Calculated properties

When orthorhombic InAl$_{5}$P$_{6}$ [C222] is calculated with r2SCAN, the minimum optical phonon frequency ω$_{min}$ at the Γ point (imaginary modes negative) is 95.77 1/cm, the mean coefficient of linear thermal expansion at T = 300 K is 3.551 ppm/°C, the average Grüneisen parameter at 300 K is 0.571, the isobaric heat capacity C$_{p}$ at T = 300 K is 250.2 J/(mol K) and the S at 298.15 K is 263.2 J/(mol K).

When trigonal Ti$_{3}$S$_{4}$Te$_{2}$ [P$\bar{3}$m1] (-2.25% biaxial strain in the (0001) plane) is calculated with PBEsol+DMFT, the γ is 8.919 mJ/(mol K²).

We ran PBEsol+DMFT on β-Cr2N [P-31m] (-1.6% uniaxial strain along [0001]) and found that its γ is 11.787 mJ/(mol K²).

When ZrRh2 [P63/mmc] is calculated with r2SCAN, the E_above_hull is 38 meV atom⁻¹, the cohesive energy is 6.31 eV/atom, the N(E$_{F}$) is 0.52 per eV per atom, the γ$_{bare}$ is 3.69 mJ/(mol K²) and the mass per unit volume is 10.25 g/cc.

We ran r2SCAN on hexagonal Ca(OH)Cl [P6$_{3}$mc] and found that its S$_{vib}$ at 50 K is 6.8 J/(mol K), its S$_{vib}$ at 100 K is 25.2 J/(mol K), its S$_{vib}$ at 200 K is 60.8 J/(mol K), its S$_{vib}$ at 298 K is 88.4 J/(mol K), its S$_{vib}$ at 600 K is 145.6 J/(mol K) and its S$_{vib}$ at 1000 K is 190.8 J/(mol K).

We ran r2SCAN on monoclinic YVOSe$_{2}$ [C2/m] and found that its isochoric molar heat capacity at 50 K is 29.0 J/(mol K), its isochoric molar heat capacity at 100 K is 67.5 J/(mol K), its isochoric molar heat capacity at 200 K is 101.0 J/(mol K), its isochoric molar heat capacity at 298 K is 112.5 J/(mol K), its isochoric molar heat capacity at 600 K is 121.5 J/(mol K) and its isochoric molar heat capacity at 1000 K is 123.5 J/(mol K).

When cubic FeNi$_{3}$S$_{4}$ [P$\bar{4}$3m] (+3% biaxial strain in the (001) plane, other dimensions held) is calculated with PBEsol+DMFT, the γ is 30.992 mJ/(mol K²).

We ran r2SCAN on AgZn with 4/10 of the Ag sublattice occupied by Pt and found that its reaction volume change ΔV/V$_{0}$ (elements → compound) is -2.45 %, its ΔH$_{f}$ is -0.2790 eV/atom and its energy above the convex hull of competing phases is 0.0248 eV/atom.

When orthorhombic Zn$_{2}$BeO$_{3}$ [Cmc2$_{1}$] is calculated with r2SCAN+rVV10, harmonic, at constant volume, the lattice specific heat at 298 K in the harmonic approximation (r2SCAN) is 105.0 J/(mol K).

We ran r2SCAN on hexagonal Nb$_{3}$CuAl$_{3}$Si$_{2}$ [P$\bar{6}$2m] and found that its E_above_hull is 73 meV atom⁻¹, its cohesive energy is 5.27 eV/atom, its N(E$_{F}$) is 0.51 per eV per atom, its γ$_{bare}$ is 10.80 mJ/(mol K²) and its mass per unit volume is 5.97 g/cc.

When monoclinic MoGeSi [C2/c] is calculated with PBEsol+DMFT, the γ is 1.719 mJ/(mol K²).

We ran r2SCAN, harmonic on cubic Au$_{3}$GaAl$_{8}$ [Pm$\bar{3}$m] and found that its upper-to-lower edge frequency ratio of the lowest phonon band gap (r2SCAN, 1 if no gap) is 1.32, its zero-point energy (r2SCAN) is 39.1 meV atom⁻¹ and its r2SCAN vibrational entropy at 298 K is 344 J/(mol K).

We ran r2SCAN on rhombohedral PbMnIn$_{4}$S$_{8}$ [R3m] and found that its E_above_hull is 85 meV atom⁻¹, its cohesive energy is 3.54 eV/atom, its N(E$_{F}$) is 0.11 per eV per atom, its γ$_{bare}$ is 3.5 mJ/(mol K²), its mass per unit volume is 4.84 g/cc and its ΔH$_{f}$ (incl. SOC) is -0.718 eV/atom.

We ran PET-OMAD-S (machine-learned potential) on PtTe2 [Pa-3] and found that its minimum optical phonon frequency ω$_{min}$ at the Γ point (imaginary modes negative) is 40.38 1/cm, its mean coefficient of linear thermal expansion at T = 300 K is 9.342 ppm/°C, its average Grüneisen parameter at 300 K is 1.625, its isobaric heat capacity C$_{p}$ at T = 300 K is 74.10 J/(mol K) and its S at 298.15 K is 138.51 J/(mol K). Experiment gives PtTe2 (Cd(OH)2 type, P-3m1) a linear thermal expansion coefficient of 27 10⁻⁶/K (powder, along c, 293 to 864 K, high-temperature X-ray diffraction). Experiment gives PtTe2 (P-3m1) a heat capacity of 75.51 J/(mol K) (301 K) and a standard entropy of 122 J/(mol K) (298.15 K, relaxation and adiabatic calorimetry from 2 K).

When hexagonal Nb$_{2}$Mn$_{3}$Co [P6$_{3}$/mmc] is calculated with r2SCAN, the E_above_hull is 40 meV atom⁻¹, the cohesive energy is 4.63 eV/atom, the N(E$_{F}$) is 0.79 per eV per atom, the γ$_{bare}$ is 11.22 mJ/(mol K²) and the mass per unit volume is 8.10 g/cc.

When Ca12Zn6Ga [Im-3] is calculated with r2SCAN, the E_above_hull is 39 meV atom⁻¹, the cohesive energy is 2.12 eV/atom, the N(E$_{F}$) is 0.47 per eV per atom, the γ$_{bare}$ is 21.1 mJ/(mol K²) and the mass per unit volume is 2.78 g/cc.

When cubic V$_{3}$Ru [Pm$\bar{3}$n] is calculated with PET-OMAD-S (machine-learned potential), the minimum optical phonon frequency ω$_{min}$ at the Γ point (imaginary modes negative) is 169.2 1/cm, the mean coefficient of linear thermal expansion at T = 300 K is 6.064 ppm/°C, the average Grüneisen parameter at 300 K is 1.409, the isobaric heat capacity C$_{p}$ at T = 300 K is 91.72 J/(mol K) and the S at 298.15 K is 104.40 J/(mol K).

We ran r2SCAN on orthorhombic YNi$_{5}$Si$_{2}$ [Immm] and found that its E_above_hull is 34 meV atom⁻¹, its cohesive energy is 5.18 eV/atom, its N(E$_{F}$) is 0.48 per eV per atom, its γ$_{bare}$ is 9.12 mJ/(mol K²) and its mass per unit volume is 6.95 g/cc.

When tetragonal Zr$_{2}$Pt$_{2}$Bi [P4/mbm] is calculated with r2SCAN, the E_above_hull is 106 meV atom⁻¹, the cohesive energy is 5.86 eV/atom, the N(E$_{F}$) is 0.54 per eV per atom, the γ$_{bare}$ is 6.35 mJ/(mol K²), the mass per unit volume is 12.69 g/cc and the ΔH$_{f}$ (incl. SOC) is -0.814 eV/atom.

We ran a learned potential, quasi-harmonic to first order, at constant pressure, without any electrons' part, on a structure that the potential relaxed and DFT didn't on FeB-type HfSi and found that its heat capacity at constant pressure at 300 K by a learned potential is 44.6 J/(mol K).

We ran PBEsol+DMFT on MgCoGa [I4mm] (on the lattice of MgRuGa) and found that its γ is 19.779 mJ/(mol K²).

We ran PBEsol+DMFT on a (100) film of V3Ga2 (about 10 Å thick, with In for the outermost Ga) and found that its γ is 14.270 mJ/(mol K²).

When Ni3In7 with Zn on 1 of 6 Ni sites is calculated with r2SCAN, the reaction volume change ΔV/V$_{0}$ (elements → compound) is -8.56 %, the ΔH$_{f}$ is -0.144 eV/atom and the energy above the convex hull of competing phases is 0.012 eV/atom.

When cubic Zr$_{3}$Fe$_{3}$N [Fd$\bar{3}$m] is calculated with r2SCAN, the E_above_hull is 21 meV atom⁻¹, the cohesive energy is 5.80 eV/atom, the N(E$_{F}$) is 0.81 per eV per atom, the γ$_{bare}$ is 13.37 mJ/(mol K²) and the mass per unit volume is 7.19 g/cc.